Simulation summary

* Ge (space group C2/m): GFN1-xTB (tight binding) (remark: without LO-TO splitting) ω$_{max}$(Γ) 246 cm⁻¹; vs experiment: Ge (diamond type, Fd-3m): highest zone-centre phonon = 301 cm⁻¹ (Raman scattering)
* C$_{4}$H$_{9}$Li$_{2}$MoNO$_{9}$ (space group C2/m): r2SCAN+U+rVV10 (remark: without LO-TO splitting) ω$_{max}$(Γ) 3655 cm⁻¹
* gray As (space group R-3m), +2.4% biaxial strain in the (0001) plane, other dimensions held: DFT (LDA) (remark: without LO-TO splitting) ω$_{max}$(Γ) 226 cm⁻¹; vs experiment: unstrained As (R-3m): highest zone-centre phonon = 255.7 cm⁻¹ (single crystal, Raman scattering at room temperature)
* orthorhombic nickel monogermanide, uniaxial strain ∥ [001]: -2%: DFT-PBEsol (remark: without LO-TO splitting) ω$_{max}$(Γ) 281 cm⁻¹
* Na3ClI2 (space group Imm2): DFT-PBEsol (remark: without LO-TO splitting) ω$_{max}$(Γ) 197 cm⁻¹
* AuCuBa$_{2}$O$_{4}$ (space group P4/mmm), (100) biaxial strain, ε = -2%: DFT-PBEsol (remark: without LO-TO splitting) ω$_{max}$(Γ) 643 cm⁻¹
* Mo$_{2}$Nb$_{3}$TiC$_{3}$ (space group P3m1): MACE-MPA-0 (machine-learned potential) (remark: without LO-TO splitting) ω$_{max}$(Γ) 541 cm⁻¹
* Ga$_{2}$BiS$_{4}$ (space group P4/nnc): DFT-r2SCAN (remark: without LO-TO splitting) ω$_{max}$(Γ) 400 cm⁻¹
* Y$_{3}$Ge$_{2}$ (space group R$\bar{3}$m): rVV10 (remark: without LO-TO splitting) ω$_{max}$(Γ) 192 cm⁻¹
* Hf$_{4}$AsSnN$_{2}$ (space group P$\bar{6}$m2): DFT-PBEsol (remark: without LO-TO splitting) ω$_{max}$(Γ) 513 cm⁻¹
* CsOsCl6 (space group R-3m): r2SCAN+rVV10 (remark: has imaginary modes; without LO-TO splitting) ω$_{max}$(Γ) 377 cm⁻¹
* MoSi2-type PdTi$_{2}$ (space group I4/mmm): PET-MAD-S 1.6 (machine-learned potential) (remark: without LO-TO splitting) ω$_{max}$(Γ) 313 cm⁻¹
* TiTaP (space group Pnma): PET-OMat-S (machine-learned potential) (remark: without LO-TO splitting) ω$_{max}$(Γ) 452 cm⁻¹
* Ni2AuAg3 (space group P4/mmm): DFT-HSE06 (remark: doubtful; without LO-TO splitting) ω$_{max}$(Γ) 192 cm⁻¹
* HfGeAs (space group P4/nmm): DFT-PBEsol (remark: without LO-TO splitting) ω$_{max}$(Γ) 231 cm⁻¹
* MoVSi$_{2}$C$_{4}$ (space group P3m1), at a pressure of 4 GPa: DFT-PBEsol (remark: without LO-TO splitting) ω$_{max}$(Γ) 810 cm⁻¹
* TiNbO4 (space group I-4m2), -1% uniaxial strain along [001]: DFT-r2SCAN (remark: without LO-TO splitting) ω$_{max}$(Γ) 618 cm⁻¹
* GaOsNbCa (space group F$\bar{4}$3m): PET-MAD-S 1.6+D3(BJ) (machine-learned potential) (remark: without LO-TO splitting) ω$_{max}$(Γ) 293 cm⁻¹
* GaAsSSe$_{3}$ (space group P1): DFT-PBEsol (remark: without LO-TO splitting) ω$_{max}$(Γ) 371 cm⁻¹
* IrSc$_{3}$C$_{4}$ (space group Immm): DFT-r2SCAN (remark: has imaginary modes; without LO-TO splitting) ω$_{max}$(Γ) 1088 cm⁻¹
* Eu2MgSi2O7 (space group P-421m): PBEsol+U (remark: without LO-TO splitting) ω$_{max}$(Γ) 981 cm⁻¹
* anatase titanium(IV) oxide: revPBE+D3 (remark: without LO-TO splitting) ω$_{max}$(Γ) 612 cm⁻¹; vs experiment: highest zone-centre phonon = 639 cm⁻¹ (anatase, powder, Raman)
* MgPd2Cu (space group Fm-3m): MACE-MPA-0 (machine-learned potential) (remark: without LO-TO splitting) ω$_{max}$(Γ) 266 cm⁻¹
* Al$_{3}$Rh$_{2}$Ni (space group P$\bar{3}$m1): PET-OMat-S (machine-learned potential) (remark: without LO-TO splitting) ω$_{max}$(Γ) 322 cm⁻¹
* Zn$_{2}$AgV (space group P4/mmm): DFT-HSE06 (remark: without LO-TO splitting) ω$_{max}$(Γ) 231 cm⁻¹
* KGeP (space group P3m1): PET-OMat-S+D3(BJ) (machine-learned potential) (remark: without LO-TO splitting) ω$_{max}$(Γ) 349 cm⁻¹
* SnSrNa$_{2}$Te$_{4}$ (space group I$\bar{4}$2m): HSE12s (remark: without LO-TO splitting) ω$_{max}$(Γ) 192 cm⁻¹
* Co$_{2}$TaAs$_{2}$ (space group P$\bar{3}$m1): DFT-r2SCAN (remark: without LO-TO splitting) ω$_{max}$(Γ) 316 cm⁻¹
* CrB4 (space group Immm), -1.6% biaxial strain in the (001) plane: DFT-HSE06 (remark: without LO-TO splitting) ω$_{max}$(Γ) 1020 cm⁻¹
* ordered Ta$_{0.5}$Nb$_{0.5}$ (space group Fd$\bar{3}$m): DFT-PBEsol (remark: without LO-TO splitting) ω$_{max}$(Γ) 206 cm⁻¹
* SnMgK$_{2}$Te$_{4}$ (space group I$\bar{4}$2m): r2SCAN+rVV10 (remark: without LO-TO splitting) ω$_{max}$(Γ) 255 cm⁻¹
* In3SbSe2 (space group I4/mmm), +1.6% uniaxial strain along [110]: DFT-r2SCAN (remark: without LO-TO splitting) ω$_{max}$(Γ) 156 cm⁻¹